## CaYCuSeS2 in Cmcm
r2SCAN results
electronic dielectric constant: 6.32
ionic dielectric constant: 8.78
index of refraction (n): 2.51
birefringence: 0.174
electronic zero-frequency reflectivity R(0): 0.186
electronic polarizability: 20.1 Å³ per formula unit

## anorpiment (As2S3) in P-1
HSE06 results
electronic dielectric constant: 5.91
index of refraction (n): 2.43
birefringence: 0.380
electronic zero-frequency reflectivity R(0): 0.174
electronic polarizability: 18.3 Å³ per formula unit
expt.: As2S3 (P21/c): electronic permittivity = 7.5; As2S3 (amorphous): refractive index = 2.4 (at 2000 nm); As2S3 (orpiment, P21/c): size of the birefringence = 0.62 (at 589 nm)

## rhombohedral In2O3
HSE06 results
electronic dielectric constant: 4.18
index of refraction (n): 2.04
birefringence: 0.053
electronic zero-frequency reflectivity R(0): 0.118
electronic polarizability: 7.83 Å³ per formula unit
expt.: In2O3 (Ia-3): electronic permittivity = 3.95, refractive index = 1.9985 (minimum-deviation prism)

## strontium ruthenium oxide (Sr4Ru2O9) in P321, trigonal
HSE06 results
electronic dielectric constant: 4.22
index of refraction (n): 2.05
birefringence: 0.038
electronic zero-frequency reflectivity R(0): 0.119
electronic polarizability: 27.0 Å³ per formula unit

## BaTeO3 in P2_1/c, monoclinic
HSE06 results
electronic dielectric constant: 3.25
index of refraction (n): 1.80
birefringence: 0.100
electronic zero-frequency reflectivity R(0): 0.082
electronic polarizability: 10.0 Å³ per formula unit

## MnSbS2Br in C2/m, monoclinic
r²SCAN+rVV10 and PBEsol+U results
electronic dielectric constant: 8.72
ionic dielectric constant: 21.4
index of refraction (n): 2.95
birefringence: 0.524
electronic zero-frequency reflectivity R(0): 0.244
electronic polarizability: 19.6 Å³ per formula unit

## SrLaZrTaO4N2 in P2_1, monoclinic
HSE06 results
electronic dielectric constant: 5.46
lowest zone-center optical phonon frequency: 75 cm^-1
highest zone-centre vibrational frequency including the LO shift: 917 cm^-1

## Bi2Cu2O2TeSe in P4mm, tetragonal
r2SCAN results
electronic dielectric constant: 14.7
ionic dielectric constant: 105
index of refraction (n): 3.83
birefringence: 0.334
electronic zero-frequency reflectivity R(0): 0.343
electronic polarizability: 28.9 Å³ per formula unit

## calcium chromium oxide (Ca2Cr2O5) in Ima2, orthorhombic
r²SCAN+U and HSE06 results
electronic dielectric constant: 4.23
ionic dielectric constant: 9.42
index of refraction (n): 2.06
birefringence: 0.220
electronic zero-frequency reflectivity R(0): 0.120
electronic polarizability: 13.6 Å³ per formula unit

## La6IrO12 in R-3
r²SCAN and HSE06 results
electronic dielectric constant: 4.61
ionic dielectric constant: 17.5
index of refraction (n): 2.15
birefringence: 0.079
electronic zero-frequency reflectivity R(0): 0.133
electronic polarizability: 39.7 Å³ per formula unit

## KF·2H2O in Pmc21
HSE06 results
electronic dielectric constant: 1.86
index of refraction (n): 1.37
birefringence: 0.012
electronic zero-frequency reflectivity R(0): 0.024
electronic polarizability: 4.77 Å³ per formula unit
expt.: refractive index = 1.352 (at 589 nm)

## Ca5As3F in I4/mcm
r2SCAN results
electronic dielectric constant: 7.87
ionic dielectric constant: 17.3
index of refraction (n): 2.81
birefringence: 0.148
electronic zero-frequency reflectivity R(0): 0.225
electronic polarizability: 35.7 Å³ per formula unit

## ZnCr2Se4 in Fd-3m
HSE06 results
electronic dielectric constant: 8.84
index of refraction (n): 2.97
birefringence: 0.000
electronic zero-frequency reflectivity R(0): 0.247
electronic polarizability: 25.2 Å³ per formula unit
expt.: electronic permittivity = 7.8 (antiferromagnetic distorted spinel, single crystal, Lorentz fit of infrared reflectivity up to 5000 cm-1)

## Ba2CdB6O12 in R-3
HSE06 results
electronic dielectric constant: 2.80
index of refraction (n): 1.67
birefringence: 0.119
electronic zero-frequency reflectivity R(0): 0.063
electronic polarizability: 22.9 Å³ per formula unit

## Sn2Se3S in Pm, monoclinic
HSE06 results
electronic dielectric constant: 8.09
index of refraction (n): 2.84
birefringence: 0.493
electronic zero-frequency reflectivity R(0): 0.230
electronic polarizability: 25.7 Å³ per formula unit

## TaOI2 in C2/m, monoclinic
r²SCAN and r²SCAN+rVV10 results
electronic dielectric constant: 6.47
ionic dielectric constant: 13.7
index of refraction (n): 2.54
birefringence: 0.559
electronic zero-frequency reflectivity R(0): 0.190
electronic polarizability: 16.6 Å³ per formula unit